{"formula": "tetragonal LaFe2P2 (lanthanum iron phosphide)", "sg": "#139", "xc": "r2SCAN", "ZPE-induced relative change in equilibrium volume [% of volume]": 0.54, "mean atomic volume Vat (T = 300 K) [Å3/atom]": 17.11, "ρ(300 K) [g cm⁻³]": 6.07, "bulk modulus without zero-point or thermal effects [GPa]": 93, "bulk modulus (0 K) [GPa]": 91, "bulk modulus (300 K) [GPa]": 89}
{"formula": "rhombohedral Sb2Te3", "xc": "r2SCAN+rVV10", "ZPE-induced relative change in equilibrium volume [% of volume]": 0.26, "mean atomic volume Vat (T = 300 K) [Å3/atom]": 33.31, "ρ(300 K) [g cm⁻³]": 6.24, "bulk modulus without zero-point or thermal effects [GPa]": 29, "bulk modulus (0 K) [GPa]": 28, "bulk modulus (300 K) [GPa]": 25, "measured": "volume = 31.97 Å³/atom (302 K, diffraction), density = 6.4918 g/cm³ (powder, X-ray density, XRD Rietveld refinement), bulk modulus = 40 GPa (equation of state with B' = 4.0)"}
{"formula": "cubic Ti2Rh6B (titanium rhodium boride)", "sg": "#225", "xc": "r2SCAN", "ZPE-induced relative change in equilibrium volume [% of volume]": 0.42, "mean atomic volume Vat (T = 300 K) [Å3/atom]": 13.49, "ρ(300 K) [g cm⁻³]": 9.91, "bulk modulus without zero-point or thermal effects [GPa]": 250, "bulk modulus (0 K) [GPa]": 246, "bulk modulus (300 K) [GPa]": 241}
{"formula": "hexagonal HoPtSn intermetallic", "sg": "#189", "xc": "r2SCAN", "ZPE-induced relative change in equilibrium volume [% of volume]": 0.27, "mean atomic volume Vat (T = 300 K) [Å3/atom]": 21.53, "ρ(300 K) [g cm⁻³]": 12.31, "bulk modulus without zero-point or thermal effects [GPa]": 122, "bulk modulus (0 K) [GPa]": 121, "bulk modulus (300 K) [GPa]": 117, "measured": "volume = 21.00 Å³/atom (diffraction)"}